Calculated properties

| Compound | Symmetry | System | Functional | Result | expt. |
|---|---|---|---|---|---|
| Co4AgRu5 | P4/mmm | -2% uniaxial strain along [100] | PBEsol+DMFT | electronic specific-heat coefficient γ 54.05 mJ/(mol K²) | - |
| SnNi3Rh4 | I4/mmm | - | PBEsol+DMFT | electronic specific-heat coefficient γ 43.632 mJ/(mol K²) | - |
| CuHf2Si2 | C2/m | - | r2SCAN meta-GGA | formation energy relative to the convex hull 9 meV atom⁻¹; crystal binding energy relative to isolated atoms 5.91 eV per atom; electronic DOS g(E_F) 0.36 per eV per atom; bare Sommerfeld coefficient 4.20 mJ/(mol K²); calculated density 10.03 g/cm^3; heat of formation with spin-orbit effects included -0.723 eV per atom | - |
| 211 MAX phase AlZr2C | - | element: Al | r2SCAN, harmonic | ratio of upper to lower edge energy of the lowest-energy phonon gap with the r2SCAN meta-GGA (taken as 1 if gapless) 1.15; DFT-r2SCAN zero point energy 52.4 meV atom⁻¹; S_vib(298 K, r2SCAN) 95.6 J/(mol K); mean vibration frequency of aluminum atoms with the r²SCAN meta-GGA 184 cm-1; aluminum mean force constant ⟨F⟩ calculated with r2SCAN 65 N/m; square root of the one-axis MSD of aluminum atoms at 0 K calculated with the r²SCAN functional 0.065 angstrom | - |
| Co2TaSc2 | Immm | - | r2SCAN meta-GGA | formation energy relative to the convex hull 133 meV atom⁻¹; crystal binding energy relative to isolated atoms 5.21 eV per atom; electronic DOS g(E_F) 0.61 per eV per atom; bare Sommerfeld coefficient 7.20 mJ/(mol K²); calculated density 7.68 g/cm^3; heat of formation with spin-orbit effects included -0.120 eV per atom | - |
| Ca2SnI6 | P-31m | - | r2SCAN+rVV10 | constant-volume heat capacity at 50 K 135.0 J/(mol K); constant-volume heat capacity at 100 K 189.9 J/(mol K); constant-volume heat capacity at 200 K 214.2 J/(mol K); constant-volume heat capacity at 298 K 219.6 J/(mol K); constant-volume heat capacity at 600 K 223.2 J/(mol K); constant-volume heat capacity at 1000 K 224.1 J/(mol K) | - |
| GaCd2CuTe4 | I-42m | - | r2SCAN+rVV10 | constant-volume heat capacity at 50 K 94.4 J/(mol K); constant-volume heat capacity at 100 K 155.2 J/(mol K); constant-volume heat capacity at 200 K 186.4 J/(mol K); constant-volume heat capacity at 298 K 193.6 J/(mol K); constant-volume heat capacity at 600 K 197.6 J/(mol K); constant-volume heat capacity at 1000 K 199.2 J/(mol K) | - |
| RhMoVTi | P4mm | - | r2SCAN meta-GGA | formation energy relative to the convex hull 66 meV atom⁻¹; crystal binding energy relative to isolated atoms 5.53 eV per atom; electronic DOS g(E_F) 0.39 per eV per atom; bare Sommerfeld coefficient 3.68 mJ/(mol K²); calculated density 8.50 g/cm^3 | - |
| ScNbC2 | R-3m | on the lattice of TiNbC2 | PBEsol+DMFT | electronic specific-heat coefficient γ 1.368 mJ/(mol K²) | - |
| layered perovskite Sr2MoO4 | I4/mmm | +2% uniaxial strain along [001] | PBEsol+DMFT | electronic specific-heat coefficient γ 10.486 mJ/(mol K²) | Sr2MoO4 (I4/mmm): Sommerfeld coefficient 11.97 mJ/(mol K²) (below 10 K, by heat-pulse calorimetry, on a polycrystal) |
| Ti7NbN8 | Fm-3m | - | r2SCAN meta-GGA | vibrational contribution to the entropy at 50 K 5 J/(mol K); vibrational contribution to the entropy at 100 K 45 J/(mol K); vibrational contribution to the entropy at 200 K 157 J/(mol K); vibrational contribution to the entropy at 298 K 262 J/(mol K); vibrational contribution to the entropy at 600 K 499 J/(mol K); vibrational contribution to the entropy at 1000 K 693 J/(mol K) | - |
| IrCa3O6 | R-3 | - | r2SCAN meta-GGA | vibrational contribution to the entropy at 50 K 10 J/(mol K); vibrational contribution to the entropy at 100 K 41 J/(mol K); vibrational contribution to the entropy at 200 K 121 J/(mol K); vibrational contribution to the entropy at 298 K 192 J/(mol K); vibrational contribution to the entropy at 600 K 344 J/(mol K); vibrational contribution to the entropy at 1000 K 466 J/(mol K) | - |
| InSc2S | P6_3/mmc | - | r2SCAN, harmonic | ratio of upper to lower edge energy of the lowest-energy phonon gap with the r2SCAN meta-GGA (taken as 1 if gapless) 1.32; DFT-r2SCAN zero point energy 36.8 meV atom⁻¹; S_vib(298 K, r2SCAN) 127.2 J/(mol K) | - |
| Ru6CaP4 | P-6m2 | - | r2SCAN meta-GGA | formation energy relative to the convex hull 22 meV atom⁻¹; crystal binding energy relative to isolated atoms 5.57 eV per atom; electronic DOS g(E_F) 0.40 per eV per atom; bare Sommerfeld coefficient 10.2 mJ/(mol K²); calculated density 8.36 g/cm^3 | - |
| TaZr3Sc3N8 | R-3m | - | r2SCAN meta-GGA | formation energy relative to the convex hull 34 meV atom⁻¹; crystal binding energy relative to isolated atoms 6.92 eV per atom; electronic DOS g(E_F) 0.15 per eV per atom; bare Sommerfeld coefficient 5.4 mJ/(mol K²); calculated density 6.35 g/cm^3; heat of formation with spin-orbit effects included -1.896 eV per atom | - |
| ScNbAs | Fmmm | - | PBEsol+DMFT | electronic specific-heat coefficient γ 4.581 mJ/(mol K²) | - |